Calculated properties

## As1 Be1 Na1 (space group P4/nmm, #129)
r²SCAN+rVV10 results
volume per atom: 17.0 A^3/atom
observed: As1 Be1 Na1 (P63/mmc): volume = 18.85 Å³/atom (diffraction)

## Cu1 H4 Ni1 O4 (space group P1̄, #2)
r²SCAN+rVV10 results
calculated band-gap energy: 1.20 eV

## Br1 F1 Hg4 O2 (space group P1̄, #2)
r²SCAN+rVV10 results
density ρ: 9.71 g/cm³
E_hull (compound itself excluded from the hull): 30 meV/atom
cohesive energy (E_coh): 2.04 eV atom⁻¹

## Ir1 Li1 S2 (space group P3̄m1, #164), face: (0 0 1)
r²SCAN+rVV10, with faces that PET-OMat relaxed and DFT didn't results
E_form (5 nm NP, MLFF-only slab relaxation): -0.793 eV atom⁻¹

## BaSe3 (space group P-421m)
PBE results
net magnetization: 0.00 μB per atom

## B1 P1 S4 (space group I4̄, #82)
MACE-MPA-0 (machine-learned potential) results
shear modulus (VRH average): 21.78 GPa
aggregate Young's modulus Y (VRH): 54.15 GPa
stiffness matrix element C11: 67.66 GPa
stiffness matrix element C12: 6.39 GPa
stiffness matrix element C13: 27.96 GPa
stiffness matrix element C33: 57.70 GPa

## Li2ZrN2 (space group P-3m1), -0.8% biaxial strain in the (0001) plane
GW (G₀W₀@PBEsol) results
calculated min. direct gap: 3.273 eV

## As2 Ca1 Sr2 (space group Cmc2₁, #36)
r2SCAN results
density ρ: 3.78 g/cm³
E_hull (compound itself excluded from the hull): 27 meV/atom
cohesive energy (E_coh): 3.63 eV atom⁻¹